Task: estimate the WC result for ScTa₄Fe₅ (P4/mmm).
Answer: volume 14 A^3/atom

Task: estimate the r2SCAN meta-GGA result for PbZnTe₂ (R3̄m) (at a pressure of 0.5 GPa).
Answer: volume 29 A^3/atom

Q: What does r2SCAN meta-GGA give for Mg₂IrAl₃ (P6₃/mmc)?
A: The volume is 17 A^3/atom.

Task: estimate the rev-vdW-DF2 result for TiTe₃ (P2₁/m).
Answer: volume 27 A^3/atom

Q: What does vdW-DF3-opt2 give for Li₂ClBr (P4̄m2) (at a pressure of 2 GPa)?
A: The volume is 21 A^3/atom.

Task: estimate the SCAN+rVV10 result for Ba₄CdO₅ (I4/m).
Answer: volume 19 A^3/atom

Q: What does r2SCAN meta-GGA give for Co4RhIr3 (C2/m)?
A: The volume is 13 A^3/atom.

Experiment gives C10H9N3OS (P-1) a volume of 10.74 Å³/atom (293 K, diffraction).
Q: What does r2SCAN+rVV10 give for C10H9N3OS (P-1)?
A: The volume is 10 A^3/atom.

Experiment gives Fe2TiO5 (Cmcm) a volume of 11.32 Å³/atom (diffraction).
Task: estimate the r2SCAN+U result for pseudobrookite Fe₂TiO₅.
Answer: volume 11 A^3/atom

Task: estimate the r2SCAN meta-GGA result for SrCa₂TeO₆ (P2₁/c).
Answer: volume 14 A^3/atom

Task: estimate the HSE06 hybrid DFT result for LaAg₂Al (Fm3̄m).
Answer: volume 22 A^3/atom

Task: estimate the r2SCAN meta-GGA result for Mg₃FeO₄ (Pm3̄m) (remark: not the ground state).
Answer: volume 9 A^3/atom

Q: What does r2SCAN+rVV10 give for WMoSe₄ (P6̄m2)?
A: The volume is 21 A^3/atom.

Q: What does r2SCAN meta-GGA give for In4AlP4Bi (Imm2)?
A: The volume is 27 A^3/atom.

Task: estimate the HSE06 hybrid DFT result for LiCaGaN₂ (P2₁/c).
Answer: volume 12 A^3/atom

Q: What does TPSSh give for Cs3K2AgSb2 (R-3m) (-1.5% biaxial strain in the (0001) plane)?
A: The volume is 42 A^3/atom.

Q: What does r2SCAN meta-GGA give for D023 TiAl3 (I4/mmm)?
A: The volume is 16 A^3/atom.

Q: What does DFT (PBEsol) give for VMoN (P4/nmm)?
A: The volume is 11 A^3/atom.

Q: What does r2SCAN meta-GGA give for Pu2C3-type Th₂C₃?
A: The volume is 16 A^3/atom.

Q: What does OFR2 give for Tc₃Co (P6₃/mmc)?
A: The volume is 13 A^3/atom.

Experimentally, C5H6O2 (P21/c) at ambient pressure has a volume of 9.14 Å³/atom (163 K, diffraction).
Task: estimate the rVV10 result for C₅H₆O₂ (P2₁/c) (at a pressure of 3 GPa).
Answer: volume 7 A^3/atom

Task: estimate the r2SCAN+rVV10 result for Cr₂NbN₂ (C2/m).
Answer: volume 11 A^3/atom

Experiment gives Ni (Fm-3m) a volume of 10.94 Å³/atom (293 K, diffraction).
Q: What does DFT (PBEsol) give for Ni (Fm-3m)?
A: The volume is 10 A^3/atom.

Q: What does r2SCAN+U give for Cs₂KMoF₆ (Fm3̄m)?
A: The volume is 20 A^3/atom.

Experiment gives Ba2MnTe3 (Pnma) a volume of 36.36 Å³/atom (diffraction).
Task: estimate the r2SCAN+rVV10 result for Ba₂MnTe₃ (Cmcm).
Answer: volume 38 A^3/atom

Task: estimate the HSE06 hybrid DFT result for SrBi₂O₄ (C2/m).
Answer: volume 20 A^3/atom

Q: What does r2SCAN meta-GGA give for CuHg₂AlSe₂S₂ (Fmm2)?
A: The volume is 24 A^3/atom.

Q: What does r2SCAN meta-GGA give for IrCo₂PdGa₄ (R3̄m)?
A: The volume is 13 A^3/atom.

Task: estimate the r2SCAN meta-GGA result for Nb₃CoB₇ (Cmcm).
Answer: volume 9 A^3/atom

Task: estimate the HSE06 hybrid DFT result for CoPS (Pca2₁).
Answer: volume 13 A^3/atom

Task: estimate the DFT (PBEsol) result for CsNbS₂ (P6̄m2).
Answer: volume 22 A^3/atom

Task: estimate the r2SCAN+U+rVV10 result for Bi2AlO5 (Pmc21) (no spin).
Answer: volume 13 A^3/atom